{"formula": "F12 Hg1 Sb2", "sg": "P-1", "xc": "HSE06", "calculated smallest direct band-gap energy Eg,dir [eV]": 5.25, "calculated energy gap including spin-orbit interaction [eV]": 5.12, "calculated direct band gap with SOC [eV]": 5.12}
{"formula": "Cr1 Mo1 Nb1", "sg": "Imma", "xc": "r2SCAN", "V/N [Å^3/atom]": 15}
{"formula": "Al1 Ga2 N3", "sg": "P3m1", "case": "at a pressure of 20 GPa", "xc": "HSE06", "calculated Eg^dir [eV]": 4.276, "measured": "Al1 Ga2 N3 (alloy, P63mc): band gap 4.09 eV (film, photoluminescence peak)"}
{"formula": "Ca4 In1 Pd1", "sg": "C2/c", "xc": "r2SCAN", "plasma energy ħω_p [eV]": 2.54, "rms band velocity at the Fermi level [×10⁵ m/s]": 3.50, "product of electrical resistivity ρ and carrier mean free path λ [×10⁻¹⁶ Ω m²]": 28.8, "lowest free-carrier plasma energy [eV]": 2.35, "highest plasma frequency ωp in any direction [eV]": 2.80, "ρ × λ (best axis) [×10⁻¹⁶ Ω m²]": 24.7}
{"formula": "Br6 K2 La1 Rb1", "sg": "R3", "case": "barium substitutional on lanthanum, 1 out of 4", "xc": "PBEsol", "ΔE_sub [eV]": 2.7}
{"formula": "Ca1 O4 Ru1", "sg": "I4_1/a", "case": "under biaxial strain of +0.5% in the (001) plane", "xc": "r2SCAN", "max. atomic spin moment ms [Bohr magnetons]": 0.905, "strain energy [meV atom⁻¹]": 0.349, "average in-plane normal stress (+ tensile, − compressive) [GPa]": 0.858}
{"formula": "ZrV2O7", "sg": "Pa-3", "case": "(100) surface", "xc": "r2SCAN", "γ_surf [J/m²]": 0.5}
{"formula": "ordered Mg0.5Cd0.5Te", "sg": "Pmc2_1", "case": "cadmium interstitial, defect formation energy minimized over growth conditions", "xc": "r2SCAN+rVV10 with HSE06 band edges", "remark": "further charges may be stable", "ΔHf (EF = E_VBM + Eg/2) [eV]": 1.38}
{"formula": "Bi1 F3", "sg": "Cmcm", "xc": "PBEsol+D3(BJ)", "remark": "without LO-TO splitting", "highest Γ-point phonon frequency [1/cm]": 452}
{"formula": "Ba1 N1", "sg": "C2/m", "xc": "anisotropic Eliashberg theory in r2SCAN", "anisotropic Eliashberg Tc (r2SCAN, with any spin-orbit correction) [K]": 1.3}
{"formula": "Ba2 P2 S6", "sg": "P2_1/c", "case": "hydrogen interstitial", "xc": "HSE06", "(1+/1-) thermodynamic transition level above the valence band edge [eV]": 2.30, "(1+/1-) thermodynamic transition level below the conduction band edge [eV]": 1.99}
{"formula": "AlGaAs2(100) [zincblende (110)] on top of Ba3V2O8(01-12)", "xc": "r2SCAN+rVV10 with HSE06 band edges", "barrier height for holes going from the film to the substrate [eV]": 3.97, "barrier height for electrons going from the substrate to the film [eV]": 0.38}